DFT results

| Formula | Symmetry | System | Functional | Remark | Result | observed |
|---|---|---|---|---|---|---|
| PuAuCsSe₃ | Cmcm, #63 | - | r2SCAN+rVV10 | - | NN Au–Se separation 2.54 Å; NN Pu–Se separation 2.84 Å; NN Cs–Se separation 3.60 Å | - |
| IrBiCa₂O₆ | P2₁/c, #14 | - | DFT (r2SCAN) | - | net magnetization 0.00 μB per atom | - |
| RhMgSr₂O₆ | I4/m, #87 | (110) surface, terminated by O over MgRhO₂, from the bulk band edges | DFT (r2SCAN) | - | surface IP 6.04 eV | - |
| Zn₃O₂ | C222₁, #20 | - | DFT (r2SCAN) | - | mass density 6.01 g/cm^3; energy relative to competing phases 42 meV per atom; cohesive energy (E_coh) 3.29 eV/atom; D(EF) 0.08 per eV per atom | - |
| ZnPd₃Mg₅ | P6₃/mcm, #193 | - | DFT (r2SCAN) | - | reflectance at 450 nm 67 %; reflectance at 550 nm 74 %; reflectance at 633 nm 79 %; reflectance at 650 nm 79 % | - |
| Fe₁₂U₂P₇ | P6̄, #174 | - | DFT (r2SCAN) | - | Fermi-level DOS projected onto U 6d orbitals (per eV per U atom) 0.093; Fermi-level DOS projected onto U 5f orbitals (per eV per U atom) 1.04; Fermi-level DOS projected onto Fe 3d orbitals (per eV per Fe atom) 0.34; Fermi-level DOS projected onto P 3p orbitals (per eV per P atom) 0.031 | - |
| Si₂CGe | Pmc2₁, #26 | - | GFN1-xTB (tight binding) | - | volume 16.2 Å3/atom | - |
| Zr2O | P42/mnm | - | r2SCAN+SOC | - | electronic density of states near the Fermi level (within about 0.2 eV) 0.461 states/eV per atom | - |
| ordered Cd₀.₅Hg₀.₅Se₀.₅Te₀.₅ | Pm, #6 | -0.8% [001] uniaxial strain | sX-LDA | - | calculated band gap 0.30 eV | - |
| V₂P₄S₁₃ | P1̄, #2 | (001) surface, terminated by P over S and 2 S | r2SCAN+rVV10 | - | calculated electronic band gap of the surface 0.81 eV | - |
| α-LiAlH4 | P21/c | - | DFT (r2SCAN) | - | electron effective mass 0.64 mₑ | - |
| SnAu₂CaSe₄ | I222, #23 | - | r2SCAN+rVV10 | elastically unstable | stiffness matrix element C44 0.5 GPa; stiffness matrix element C55 17.9 GPa; stiffness matrix element C66 -4.0 GPa | - |
| AlIr₄Sc₅ | P4/mmm, #123 | - | DFT (r2SCAN) | - | DOS at EF with SOC 0.33 per eV per atom; cohesive energy including spin-orbit coupling 5.90 eV/atom | - |
| Mg2CuZn3 | R-3m | - | DFT (r2SCAN) | - | reflectance at 450 nm 76 %; reflectance at 550 nm 73 %; reflectance at 633 nm 74 %; reflectance at 650 nm 74 % | - |
| VTiCuS₄ | Pmma, #51 | - | DFT (r2SCAN) | - | electronic density of states at the Fermi level N(EF) 0.26 per eV per atom | - |
| MoYB₄ | Pbam, #55 | Al_B defect, Wyck. 4h, x/a = 0.21, y/b = 0.81, z/c = 0.5, allowed chemical potentials that minimize the defect's E_f | r2SCAN with HSE06 band edges | - | midgap formation energy 2.28 eV | - |
| Ni(PF6)2 | P-1 | - | r2SCAN+U+rVV10 | - | NN P–F separation 1.55 Å; NN Ni–F separation 2.01 Å | - |
| SnLa₃O | Pm3̄m, #221 | biaxially strained by -1.6% in the (001) plane | DFT (r2SCAN) | without LO-TO splitting | highest-frequency Γ mode without LO–TO splitting 367 1/cm | - |
| B11 TiAg | P4/nmm | - | DFT (r2SCAN) | - | volume 16.9 Å3/atom | TiAg (P4/mmm): volume 17.17 Å³/atom (diffraction) |
| Li2PdAl | F-43m | - | rev-vdW-DF2 | - | electronic density of states near the Fermi level (within about 0.2 eV) 0.373 states/eV per atom; average vF 8.367 10⁵ m/s | - |
| VMn₂Mg₂O₅ | Immm, #71 | - | r2SCAN+U | - | largest atomic magnetic moment 4.19 μ_B; spontaneous magnetization 0.00 T; magnetic energy difference ΔE = E_other − EFM (lowest-energy other order) -138 meV per magnetic atom | - |
| HgMgSeTe | Pmn21 | - | DFT (r2SCAN) | - | volume 30.8 Å3/atom | - |
| Zn₅Ni₅La₂ | Pmmm, #47 | - | DFT (r2SCAN) | - | ε2 at 3 eV excluding the intraband (Drude) term 9.0; ε2 at 5 eV excluding the intraband (Drude) term 6.4 | - |
| ScHfPdAu | F-43m | - | DFT (r2SCAN) | - | mass density 11.7 g/cm^3 | - |
| InCu₂Mg | Fm3̄m, #225 | - | mBEEF | - | electronic density of states near the Fermi level (within about 0.2 eV) 0.203 states/eV per atom; average vF 13.17 10⁵ m/s | - |
| Ga₆NbTi | P4/mmm, #123 | - | DFT (r2SCAN) | - | unscreened free-electron (Drude) plasma energy 3.19 eV; lowest bare plasma energy over all polarisations 2.98 eV; energy of the lowest plasmon mode 15.77 eV; total solar absorptance of an opaque surface 47 %; daylight transmission at 10 nm thickness 16 %; hyperbolic bandwidth 0.00 eV | - |
| scheelite VErO₄ | - | at a temperature of 300 K | DFT (r2SCAN) | - | median phonon MFP for thermal transport 35 nm; median group velocity of heat-carrying phonons 3.0 km s⁻¹; median relaxation time of heat-carrying phonons 9.8 ps | - |
| GeSe₂ | I4̄2d, #122 | 6 GPa | DFT (LDA) | - | harmonic mean of the directional hole effective masses 0.245 mₑ | - |
| WN₂ | Fd3̄m, #227 | - | GW (G₀W₀@r2SCAN) | - | calculated minimum vertical gap between the valence and conduction bands 1.45 eV; quasiparticle weight at the valence band maximum 0.70; CBM quasiparticle weight Z 0.74; calculated electronic band gap Eg with SOC included 1.40 eV; calculated SOC-corrected minimum direct gap 1.40 eV | - |
| α-PbO2-type GeO₂ | - | Cl_O defect, in the growth limit that most favours this defect | r2SCAN with HSE06 band edges | further charges may be stable | E_f(q = 0, EF = E_VBM) 4.81 eV | - |
| amorphous Ge53Zr47 oxide | - | - | r2SCAN+rVV10 | a learned potential made the glass | ρ 4.701 g/cm^3; modulus of elasticity 91.5 GPa; average number of nearest neighbors per cation 5.30; average nearest-neighbor bond length 1.981 Å; formation energy -2.61 eV/atom | - |
| In₂CuBa | Cmcm, #63 | - | DFT (r2SCAN) | - | heat of formation -0.40 eV/atom | - |